Simulation summary

La6MnSn2S14 (P3)
functional: r2SCAN
isochoric molar heat capacity at 50 K: 166 J/(mol K)
isochoric molar heat capacity at 100 K: 345 J/(mol K)
isochoric molar heat capacity at 200 K: 490 J/(mol K)
isochoric molar heat capacity at 298 K: 531 J/(mol K)
isochoric molar heat capacity at 600 K: 564 J/(mol K)
isochoric molar heat capacity at 1000 K: 570 J/(mol K)

Ba3P4O13 (P-1)
functional: r2SCAN
isochoric molar heat capacity at 50 K: 86 J/(mol K)
isochoric molar heat capacity at 100 K: 170 J/(mol K)
isochoric molar heat capacity at 200 K: 272 J/(mol K)
isochoric molar heat capacity at 298 K: 336 J/(mol K)
isochoric molar heat capacity at 600 K: 432 J/(mol K)
isochoric molar heat capacity at 1000 K: 470 J/(mol K)

Pb2NdAl3O8 (Pn-3m)
functional: r2SCAN
isochoric molar heat capacity at 50 K: 64 J/(mol K)
isochoric molar heat capacity at 100 K: 127 J/(mol K)
isochoric molar heat capacity at 200 K: 214 J/(mol K)
isochoric molar heat capacity at 298 K: 262 J/(mol K)
isochoric molar heat capacity at 600 K: 318 J/(mol K)
isochoric molar heat capacity at 1000 K: 337 J/(mol K)

TbNiIn2 (Cmcm)
functional: r2SCAN
isochoric molar heat capacity at 50 K: 42.8 J/(mol K)
isochoric molar heat capacity at 100 K: 76.8 J/(mol K)
isochoric molar heat capacity at 200 K: 93.2 J/(mol K)
isochoric molar heat capacity at 298 K: 96.8 J/(mol K)
isochoric molar heat capacity at 600 K: 98.8 J/(mol K)
isochoric molar heat capacity at 1000 K: 99.6 J/(mol K)

Ba6Te5Se (C2/m)
functional: r²SCAN+rVV10
isochoric molar heat capacity at 50 K: 187 J/(mol K)
isochoric molar heat capacity at 100 K: 263 J/(mol K)
isochoric molar heat capacity at 200 K: 289 J/(mol K)
isochoric molar heat capacity at 298 K: 295 J/(mol K)
isochoric molar heat capacity at 600 K: 299 J/(mol K)
isochoric molar heat capacity at 1000 K: 299 J/(mol K)

V3GaN (Cmcm)
functional: r2SCAN
isochoric molar heat capacity at 50 K: 14.0 J/(mol K)
isochoric molar heat capacity at 100 K: 47.5 J/(mol K)
isochoric molar heat capacity at 200 K: 86.5 J/(mol K)
isochoric molar heat capacity at 298 K: 103.0 J/(mol K)
isochoric molar heat capacity at 600 K: 118.0 J/(mol K)
isochoric molar heat capacity at 1000 K: 122.5 J/(mol K)

Sr2LaTaN4 (Pmn2_1)
functional: r2SCAN
isochoric molar heat capacity at 50 K: 41.6 J/(mol K)
isochoric molar heat capacity at 100 K: 86.4 J/(mol K)
isochoric molar heat capacity at 200 K: 136.8 J/(mol K)
isochoric molar heat capacity at 298 K: 162.4 J/(mol K)
isochoric molar heat capacity at 600 K: 188.0 J/(mol K)
isochoric molar heat capacity at 1000 K: 195.2 J/(mol K)

Pd2Se3 (Cmcm)
functional: r²SCAN+rVV10
isochoric molar heat capacity at 50 K: 41.5 J/(mol K)
isochoric molar heat capacity at 100 K: 83.0 J/(mol K)
isochoric molar heat capacity at 200 K: 111.0 J/(mol K)
isochoric molar heat capacity at 298 K: 118.0 J/(mol K)
isochoric molar heat capacity at 600 K: 123.0 J/(mol K)
isochoric molar heat capacity at 1000 K: 124.0 J/(mol K)

Ba(SCN)Cl (P2_1/m)
functional: r2SCAN
isochoric molar heat capacity at 50 K: 39.0 J/(mol K)
isochoric molar heat capacity at 100 K: 71.0 J/(mol K)
isochoric molar heat capacity at 200 K: 92.5 J/(mol K)
isochoric molar heat capacity at 298 K: 102.0 J/(mol K)
isochoric molar heat capacity at 600 K: 113.0 J/(mol K)
isochoric molar heat capacity at 1000 K: 118.5 J/(mol K)

BaSr4O5 (C2/m)
functional: r2SCAN
isochoric molar heat capacity at 50 K: 54 J/(mol K)
isochoric molar heat capacity at 100 K: 133 J/(mol K)
isochoric molar heat capacity at 200 K: 203 J/(mol K)
isochoric molar heat capacity at 298 K: 226 J/(mol K)
isochoric molar heat capacity at 600 K: 243 J/(mol K)
isochoric molar heat capacity at 1000 K: 247 J/(mol K)

α-Ti3SiC2
functional: r2SCAN
isochoric molar heat capacity at 50 K: 8.4 J/(mol K)
isochoric molar heat capacity at 100 K: 36.0 J/(mol K)
isochoric molar heat capacity at 200 K: 84.0 J/(mol K)
isochoric molar heat capacity at 298 K: 110.4 J/(mol K)
isochoric molar heat capacity at 600 K: 137.4 J/(mol K)
isochoric molar heat capacity at 1000 K: 145.2 J/(mol K)
experiment: heat capacity 110 J/(mol K) (ceramic, 298 K)

AgMg3(CO3)4 (C2)
functional: r2SCAN
isochoric molar heat capacity at 50 K: 38 J/(mol K)
isochoric molar heat capacity at 100 K: 126 J/(mol K)
isochoric molar heat capacity at 200 K: 242 J/(mol K)
isochoric molar heat capacity at 298 K: 306 J/(mol K)
isochoric molar heat capacity at 600 K: 410 J/(mol K)
isochoric molar heat capacity at 1000 K: 460 J/(mol K)

HfTiS6 (Pm)
functional: r²SCAN+rVV10
isochoric molar heat capacity at 50 K: 34.4 J/(mol K)
isochoric molar heat capacity at 100 K: 92.0 J/(mol K)
isochoric molar heat capacity at 200 K: 153.6 J/(mol K)
isochoric molar heat capacity at 298 K: 175.2 J/(mol K)
isochoric molar heat capacity at 600 K: 192.8 J/(mol K)
isochoric molar heat capacity at 1000 K: 196.8 J/(mol K)

Zn4MnO5 (P3m1)
functional: r²SCAN+U
isochoric molar heat capacity at 50 K: 41 J/(mol K)
isochoric molar heat capacity at 100 K: 92 J/(mol K)
isochoric molar heat capacity at 200 K: 163 J/(mol K)
isochoric molar heat capacity at 298 K: 200 J/(mol K)
isochoric molar heat capacity at 600 K: 235 J/(mol K)
isochoric molar heat capacity at 1000 K: 244 J/(mol K)

Cu2ZnF8 (P2_1/c)
functional: r2SCAN
isochoric molar heat capacity at 50 K: 51 J/(mol K)
isochoric molar heat capacity at 100 K: 113 J/(mol K)
isochoric molar heat capacity at 200 K: 188 J/(mol K)
isochoric molar heat capacity at 298 K: 224 J/(mol K)
isochoric molar heat capacity at 600 K: 260 J/(mol K)
isochoric molar heat capacity at 1000 K: 268 J/(mol K)

Cs3Ti2Br9 (Cmc2_1)
functional: r²SCAN+U+rVV10
isochoric molar heat capacity at 50 K: 199 J/(mol K)
isochoric molar heat capacity at 100 K: 283 J/(mol K)
isochoric molar heat capacity at 200 K: 328 J/(mol K)
isochoric molar heat capacity at 298 K: 339 J/(mol K)
isochoric molar heat capacity at 600 K: 347 J/(mol K)
isochoric molar heat capacity at 1000 K: 349 J/(mol K)

LiSbF6 (R-3)
functional: r2SCAN
isochoric molar heat capacity at 50 K: 33.6 J/(mol K)
isochoric molar heat capacity at 100 K: 77.6 J/(mol K)
isochoric molar heat capacity at 200 K: 132.8 J/(mol K)
isochoric molar heat capacity at 298 K: 160.0 J/(mol K)
isochoric molar heat capacity at 600 K: 187.2 J/(mol K)
isochoric molar heat capacity at 1000 K: 195.2 J/(mol K)

Rb2PtCl6 (Fm-3m)
functional: r²SCAN+rVV10
isochoric molar heat capacity at 50 K: 89.1 J/(mol K)
isochoric molar heat capacity at 100 K: 149.4 J/(mol K)
isochoric molar heat capacity at 200 K: 196.2 J/(mol K)
isochoric molar heat capacity at 298 K: 210.6 J/(mol K)
isochoric molar heat capacity at 600 K: 220.5 J/(mol K)
isochoric molar heat capacity at 1000 K: 223.2 J/(mol K)

VSe3 (P21/m)
functional: r²SCAN+rVV10
isochoric molar heat capacity at 50 K: 31.2 J/(mol K)
isochoric molar heat capacity at 100 K: 62.8 J/(mol K)
isochoric molar heat capacity at 200 K: 86.8 J/(mol K)
isochoric molar heat capacity at 298 K: 93.2 J/(mol K)
isochoric molar heat capacity at 600 K: 98.0 J/(mol K)
isochoric molar heat capacity at 1000 K: 99.2 J/(mol K)

A-type Pr2O3 (P-3m1)
functional: r2SCAN
isochoric molar heat capacity at 50 K: 22.0 J/(mol K)
isochoric molar heat capacity at 100 K: 52.0 J/(mol K)
isochoric molar heat capacity at 200 K: 89.0 J/(mol K)
isochoric molar heat capacity at 298 K: 105.0 J/(mol K)
isochoric molar heat capacity at 600 K: 119.0 J/(mol K)
isochoric molar heat capacity at 1000 K: 122.5 J/(mol K)
experiment: heat capacity 117.4 J/(mol K) (298.15 K, evaluated compilation)

ScSiSe3 (R-3)
functional: r²SCAN+rVV10
isochoric molar heat capacity at 50 K: 34.5 J/(mol K)
isochoric molar heat capacity at 100 K: 72.0 J/(mol K)
isochoric molar heat capacity at 200 K: 102.5 J/(mol K)
isochoric molar heat capacity at 298 K: 113.0 J/(mol K)
isochoric molar heat capacity at 600 K: 121.5 J/(mol K)
isochoric molar heat capacity at 1000 K: 123.5 J/(mol K)

Ba2Zn2As2O (C2/m)
functional: r2SCAN
isochoric molar heat capacity at 50 K: 67.2 J/(mol K)
isochoric molar heat capacity at 100 K: 122.5 J/(mol K)
isochoric molar heat capacity at 200 K: 156.8 J/(mol K)
isochoric molar heat capacity at 298 K: 165.9 J/(mol K)
isochoric molar heat capacity at 600 K: 172.2 J/(mol K)
isochoric molar heat capacity at 1000 K: 173.6 J/(mol K)

C8H8N2Na2O14U (P-1)
functional: r²SCAN+U
isochoric molar heat capacity at 50 K: 94 J/(mol K)
isochoric molar heat capacity at 100 K: 224 J/(mol K)
isochoric molar heat capacity at 200 K: 382 J/(mol K)
isochoric molar heat capacity at 298 K: 480 J/(mol K)
isochoric molar heat capacity at 600 K: 648 J/(mol K)
isochoric molar heat capacity at 1000 K: 742 J/(mol K)

V5Sb4 (I4/m)
functional: r2SCAN
isochoric molar heat capacity at 50 K: 60.3 J/(mol K)
isochoric molar heat capacity at 100 K: 139.5 J/(mol K)
isochoric molar heat capacity at 200 K: 196.2 J/(mol K)
isochoric molar heat capacity at 298 K: 210.6 J/(mol K)
isochoric molar heat capacity at 600 K: 220.5 J/(mol K)
isochoric molar heat capacity at 1000 K: 223.2 J/(mol K)

Sc4RuAl3 (P4/mmm)
functional: r2SCAN
isochoric molar heat capacity at 50 K: 32.0 J/(mol K)
isochoric molar heat capacity at 100 K: 98.4 J/(mol K)
isochoric molar heat capacity at 200 K: 161.6 J/(mol K)
isochoric molar heat capacity at 298 K: 180.8 J/(mol K)
isochoric molar heat capacity at 600 K: 194.4 J/(mol K)
isochoric molar heat capacity at 1000 K: 197.6 J/(mol K)

In8SbAs7 (F-43m)
functional: r²SCAN+rVV10
isochoric molar heat capacity at 50 K: 154 J/(mol K)
isochoric molar heat capacity at 100 K: 277 J/(mol K)
isochoric molar heat capacity at 200 K: 360 J/(mol K)
isochoric molar heat capacity at 298 K: 381 J/(mol K)
isochoric molar heat capacity at 600 K: 394 J/(mol K)
isochoric molar heat capacity at 1000 K: 397 J/(mol K)

YFeSi (P4/nmm)
functional: r2SCAN
isochoric molar heat capacity at 50 K: 15.3 J/(mol K)
isochoric molar heat capacity at 100 K: 40.5 J/(mol K)
isochoric molar heat capacity at 200 K: 61.8 J/(mol K)
isochoric molar heat capacity at 298 K: 68.4 J/(mol K)
isochoric molar heat capacity at 600 K: 73.2 J/(mol K)
isochoric molar heat capacity at 1000 K: 74.1 J/(mol K)

Er2Si2O7 (C2/m)
functional: r2SCAN
isochoric molar heat capacity at 50 K: 31 J/(mol K)
isochoric molar heat capacity at 100 K: 77 J/(mol K)
isochoric molar heat capacity at 200 K: 145 J/(mol K)
isochoric molar heat capacity at 298 K: 187 J/(mol K)
isochoric molar heat capacity at 600 K: 242 J/(mol K)
isochoric molar heat capacity at 1000 K: 262 J/(mol K)

CaSe2 (I4/mcm)
functional: r2SCAN
isochoric molar heat capacity at 50 K: 27.0 J/(mol K)
isochoric molar heat capacity at 100 K: 52.8 J/(mol K)
isochoric molar heat capacity at 200 K: 67.8 J/(mol K)
isochoric molar heat capacity at 298 K: 71.4 J/(mol K)
isochoric molar heat capacity at 600 K: 74.1 J/(mol K)
isochoric molar heat capacity at 1000 K: 74.4 J/(mol K)

tetragonal chalcocite (Cu2S)
functional: r2SCAN
isochoric molar heat capacity at 50 K: 24.9 J/(mol K)
isochoric molar heat capacity at 100 K: 47.4 J/(mol K)
isochoric molar heat capacity at 200 K: 64.8 J/(mol K)
isochoric molar heat capacity at 298 K: 69.9 J/(mol K)
isochoric molar heat capacity at 600 K: 73.5 J/(mol K)
isochoric molar heat capacity at 1000 K: 74.4 J/(mol K)
experiment: Cu2S (α): heat capacity 76.1 J/(mol K) (298 K)

TmAgTe2 (P-3m1)
functional: r²SCAN+rVV10
isochoric molar heat capacity at 50 K: 59.6 J/(mol K)
isochoric molar heat capacity at 100 K: 86.0 J/(mol K)
isochoric molar heat capacity at 200 K: 96.0 J/(mol K)
isochoric molar heat capacity at 298 K: 98.0 J/(mol K)
isochoric molar heat capacity at 600 K: 99.2 J/(mol K)
isochoric molar heat capacity at 1000 K: 99.6 J/(mol K)

Sr5V3O12Cl (P63/m)
functional: r2SCAN
isochoric molar heat capacity at 50 K: 103 J/(mol K)
isochoric molar heat capacity at 100 K: 225 J/(mol K)
isochoric molar heat capacity at 200 K: 349 J/(mol K)
isochoric molar heat capacity at 298 K: 410 J/(mol K)
isochoric molar heat capacity at 600 K: 483 J/(mol K)
isochoric molar heat capacity at 1000 K: 508 J/(mol K)